Calculated properties

## ordered Zr₀.₅Ti₀.₅N (R3m)
GGA-PBEsol results
electrical resistivity at 300 K: 27 μΩ·cm

## HoHg (Pm-3m)
r²SCAN results
electrical resistivity at 300 K: 33 μΩ·cm

## Li2AgIn (F-43m)
GGA-PBEsol results
electrical resistivity at 300 K: 8 μΩ·cm

## ScH (P4/nmm)
r²SCAN results
electrical resistivity at 300 K: 52 μΩ·cm

## ThYS₂ (P4/mmm)
GGA-PBEsol results
electrical resistivity at 300 K: 13 μΩ·cm

## MoHfC (P3m1)
r²SCAN results
remark: doubtful
electrical resistivity at 300 K: 134 μΩ·cm

## ordered PtCd₀.₅Zn₀.₅ (P4/mmm)
GGA-PBEsol results
electrical resistivity at 300 K: 3 μΩ·cm

## NbTaSi (P3m1)
r²SCAN results
electrical resistivity at 300 K: 21 μΩ·cm

## kotulskite (palladium monotelluride), (0001) biaxial strain, ε = -1.5%
GGA-PBEsol results
electrical resistivity at 300 K: 23 μΩ·cm
expt.: unstrained PdTe (NiAs-type hexagonal, P63/mmc): resistivity 61.7 μΩ cm (single crystal, 300 K, four-probe resistivity)

## InMgSc (P6̄2m)
r²SCAN results
electrical resistivity at 300 K: 37 μΩ·cm

## Hf₂CP (P6₃/mmc)
GGA-PBEsol results
electrical resistivity at 300 K: 26 μΩ·cm

## Ni₃C (nickel carbide) (P6₃22), in the Ni₃N lattice
GGA-PBEsol results
electrical resistivity at 300 K: 16 μΩ·cm

## RhCePN (P4/nmm)
r²SCAN results
electrical resistivity at 300 K: 47 μΩ·cm

## AlCu₂Ru (P3̄m1)
GGA-PBEsol results
electrical resistivity at 300 K: 21 μΩ·cm

## CeOsPN (P4/nmm)
r²SCAN results
electrical resistivity at 300 K: 28 μΩ·cm

## delta-Al3Ni2 (P-3m1), +2% uniaxial strain along [0001]
GGA-PBEsol results
electrical resistivity at 300 K: 5 μΩ·cm